Compound, Symmetry, System, Method, Remark, Result, experiment
AlCuP2Se6, R3, temp. 600 K, r2SCAN+rVV10, -, upper cut-off frequency enclosing 50% of the integrated spectral thermal conductivity κ(ω) 32 cm-1; upper cut-off frequency enclosing 90% of the integrated spectral thermal conductivity κ(ω) 80 cm-1, -
OSc2, I41/amd, "neutral vacancy on the oxygen sublattice, O-rich limit", DFT (r2SCAN), -, ΔEf 6.83 eV, -
Li2Mn3PuS6, C2/m, -, DFT (r2SCAN), -, avg. Bader charge (Li) 0.90 e; avg. Bader charge (Mn) 1.30 e; avg. Bader charge (Pu) 1.89 e; avg. Bader charge (S) -1.27 e, -
Lu6Se5, C2/m, +1.6% (001) biaxial strain, hybrid DFT (HSE06), -, "near-Fermi-level density of states (DOS, window half-width ≈ 0.4 eV) 0.465 states/eV per atom", -
(C2H10N2)(C4H2O4), P-1, -, r2SCAN+rVV10, -, stiffness coefficient c11 49.1 GPa; stiffness coefficient c12 25.2 GPa; stiffness coefficient c13 26.5 GPa; stiffness coefficient c22 62.9 GPa; stiffness coefficient c23 18.3 GPa; stiffness coefficient c33 34.4 GPa, -
FeInY, C2/m, -, DFT (LDA), -, "near-Fermi-level density of states (DOS, window half-width ≈ 0.2 eV) 0.767 states/eV per atom; DOS spin polarization near EF 24.18 %; largest local magnetic moment (spin contribution) 0.530 μB", -
Li2OsSi, I4/mmm, -, DFT (r2SCAN), -, total magnetic moment per atom 0.00 μ_B/atom, -
Mn2Ni4Zn3, C2/m, "(001)-oriented surface, 22.1-Å-thick slab", hybrid DFT (HSE06), -, total magnetic moment per atom 1.05 μ_B/atom, -
CeCuSe2, P21/c, -, DFT (r2SCAN), -, cell volume per atom 22.8 Å³ per atom, volume 22.62 Å³/atom (diffraction)
InS, Pnnm, at 300 K, DFT (r2SCAN), -, median group velocity of heat-carrying phonons along the direction of lowest thermal conductivity 1.3 km/s; τ_median of heat carriers along the axis of smallest κ 38 ps, -
ScCoRhSi2, I-4m2, -, hybrid DFT (HSE06), -, bulk modulus K 177 GPa, -
KMgSbCl6, P312, "(11-20) surface, 10.0 Å film", DFT (r2SCAN), -, E_vac − E_VBM 7.21 eV, -
"silicon (110) (Fd-3m)/Ga2AsP (112) (P-4m2) [zincblende (110)] junction, lattice match 2", -, -, r2SCAN+rVV10, not checked against measurements, Ev(Si) - Ev(Ga2AsP) -0.01 eV; Ec(Si) - Ec(Ga2AsP) -0.65 eV, -
Br9CeCs3Cu2, P-3m1, -, r2SCAN+rVV10, -, shortest Cu–Br bond length 2.53 Å; shortest Ce–Br bond length 2.84 Å; shortest Cs–Br bond length 3.74 Å, -
D019 Fe3Ga, P63/mmc, -1.5% (0001) biaxial strain, GAM, -, "near-Fermi-level density of states (DOS, window half-width ≈ 0.2 eV) 0.967 states/eV per atom; DOS spin polarization near EF -59.17 %; largest local magnetic moment (spin contribution) 2.606 μB; strain energy 6.375 meV/atom; average in-plane stress (tensile positive) -4.897 GPa", unstrained Fe3Ga (Fm-3m): ordered moment 1.7 μB (for Fe)
C2OY6, C2/m, -, r2SCAN+rVV10, -, Y 4d partial density of states at the Fermi level per eV per Y atom 0.73; C 2p partial density of states at the Fermi level per eV per C atom 0.080; O 2p partial density of states at the Fermi level per eV per O atom 0.021, -
HfPt6Zr, P4/mmm, -, DFT (r2SCAN), -, bulk resistivity times mean free path along the axis where the product is largest 80.7 ×10⁻¹⁶ Ω m², -
S4Y2Zn, Pnma, "vacancy on the zinc sublattice, growth conditions giving the lowest defect formation energy", r2SCAN with HSE06 band edges, -, energy of formation for net charge +4 with the electron chemical potential at the VBM 0.52 eV; energy of formation for net charge +3 with the electron chemical potential at the VBM 0.63 eV; energy of formation for net charge +2 with the electron chemical potential at the VBM 0.77 eV; energy of formation for net charge +1 with the electron chemical potential at the VBM 1.78 eV; energy of formation for net charge 0 with the electron chemical potential at the VBM 2.38 eV; energy of formation for net charge -1 with the electron chemical potential at the VBM 3.02 eV, -
CoRh2Sn, I4/mmm, "(112)-oriented surface, CoRh2Sn termination above CoRh2Sn", DFT (r2SCAN), -, direction-averaged surface stress (tensile positive) 3.2 N/m, -
AsSb3Te2, P3m1, -, r2SCAN+D4, -, cell volume per atom 30.3 Å³ per atom, -
NbScZr2, P4/mmm, -, DFT (r2SCAN), "metallic, and in good metals electrons carry most of the heat", bulk modulus divided by modulus of rigidity 2.95; longitudinal wave velocity 4.54 km/s; shear wave velocity 2.19 km/s; mean sound velocity vm 2.47 km/s; Debye temp. 261 K; minimum phonon thermal conductivity 0.63 W/m-K, -
SrBr2·6H2O, P321, -, r2SCAN+rVV10 and r2SCAN, -, "maximum thickness-shear electromechanical coupling coefficient k² 0.1 %; highest e31,f under substrate clamping 0.04 C/m²; maximum thin-film energy harvesting figure of merit 0.03 GPa", -
BeN2Sn2, Pm, -, r2SCAN+rVV10, -, calculated band gap Eg 0.00 eV, -
Bi4Ni2Pd, C2/m, -, DFT (r2SCAN), -, stiffness coefficient c46 2.9 GPa, -